| compound | symmetry | system | experiment | theory | surface ionization energy [eV] |
|---|---|---|---|---|---|
| MgAl2SiN4 | #121 | (110) slab, terminated by MgSiN2 over N, from the bulk band edges | - | DFT-r2SCAN | 5.71 |
| Bi2O2(SeO4) | #68 | (110) slab, terminated by O over Bi, from the bulk band edges | - | DFT-r2SCAN | 6.83 |
| strontium magnesium tetrafluoride | #36 | (100) slab, terminated by SrMgF4 over SrMgF4, from the bulk band edges | - | DFT-r2SCAN | 7.88 |
| Ge3(PO4)F3 | #146 | (11-20) slab, terminated by GeF over O, from the bulk band edges | - | DFT-r2SCAN | 7.50 |
| zinc-blende GeSi | F-43m | (100) surface, ending in Ge over Si, from the bulk band edges | - | DFT-HSE06 | 5.02 |
| Mg2Cd2SeS3 | #160 | (11-20) slab | - | DFT-r2SCAN | 6.08 |
| Cs2Cu3ZrF12 | #166 | (0001) slab, terminated by Cs over 3 F, from the bulk band edges | - | DFT-r2SCAN | 6.07 |
| NiAu2F8 | #14 | (001) slab, terminated by F over F and Au, from the bulk band edges | - | DFT-HSE06 | 11.12 |
| antimony(III) selenide | #43 | (110) slab, terminated by SbSe over Se, from the bulk band edges | Sb2Se3 (orthorhombic, Pbnm setting, Pnma): surface ionisation energy = 5.13 eV ((100) face, XPS valence band edge and secondary electron cut-off) | DFT-HSE06 | 4.67 |
| calcium dioxide | #15 | (10-1) slab, terminated by O over Ca, from the bulk band edges | - | DFT-r2SCAN | 5.33 |
| CaAs2O6 | #162 | (10-11) slab | - | DFT-r2SCAN | 7.39 |
| antipolar orthorhombic zirconium oxide | - | (011) slab, terminated by Zr over 2 O, from the bulk band edges | - | DFT-HSE06 | 7.23 |
| CdSbS2Br | #12 | (001) slab, terminated by S over Sb, from the bulk band edges | - | DFT-HSE06 | 5.99 |
| potassium triniobate | #63 | (010) slab, terminated by K over 2 O, from the bulk band edges | - | DFT-r2SCAN | 5.97 |
| gallium sesquisulfide | #164 | (0001) slab | - | r2SCAN+rVV10 | 5.55 |
| rock-salt barium monotelluride | #225 | (210) slab, terminated by half a plane of BaTe over BaTe, from the bulk band edges | BaTe (cubic, Fm-3m): surface ionisation energy = 4.8 eV (298 K, photoelectric threshold) | r2SCAN+rVV10 | 4.59 |
| orthorhombic distrontium silicate | - | (100) slab, terminated by Sr over O, 2 O, Si and Sr2O2, from the bulk band edges | - | DFT-HSE06 | 6.33 |
| Ag2MgSnSe4 | I-4 | (112) surface, ending in Se (out of 4 Se) over Ag2MgSn, from the bulk band edges | - | DFT-HSE06 | 7.01 |
| rubidium tetrafluoroaluminate | #127 | (001) slab, terminated by half a plane of Rb over F, from the bulk band edges | - | DFT-r2SCAN | 6.26 |
| zinc hexathiohypodiphosphate | #12 | (010) slab, terminated by ZnS2 over P2S2, from the bulk band edges | - | DFT-HSE06 | 6.45 |
| Cd2ZnSe2S | #36 | (310) slab, terminated by CdSe over CdZnSeS, from the bulk band edges | - | r2SCAN+rVV10 | 6.10 |
| BaAg2S2 | #62 | (010) slab | - | r2SCAN+rVV10 | 4.63 |
| BiSb3S6 | #11 | (001) slab, terminated by S over S and Sb, from the bulk band edges | - | DFT-HSE06 | 6.34 |
| indium(II) selenide | #12 | (100) slab | - | r2SCAN+rVV10 | 5.59 |
| nickel sulphate | #63 | (110) slab, terminated by half a plane of Ni over O, from the bulk band edges | - | r2SCAN+U | 7.55 |
| beta-PbO2 | P42/mnm | (110) surface | - | r2SCAN+U+rVV10 | 7.81 |
| tetrapotassium decachloro-μ-oxodiruthenate | #139 | (103) slab, terminated by half a plane of KO over 2 Cl, from the bulk band edges | - | DFT-HSE06 | 6.62 |
| hexagonal lanthanum(III) bromide | - | (0001) slab, t_film = 6.7 Å | - | DFT (LDA) | 6.80 |
| Cs2KMn3F12 | #15 | (001) slab, terminated by half a plane of K over Cs, from the bulk band edges | - | DFT-HSE06 | 6.20 |
| Ge(TeO3)2 | #14 | (011) slab, terminated by O over Te and O, from the bulk band edges | - | DFT-HSE06 | 7.61 |
| Cs2KGdH6 | #225 | (110) slab | - | DFT-r2SCAN | 4.61 |
| Be2Sn2AsP3 | #5 | (11-1) slab, terminated by P over BeSn, from the bulk band edges | - | DFT-HSE06 | 5.54 |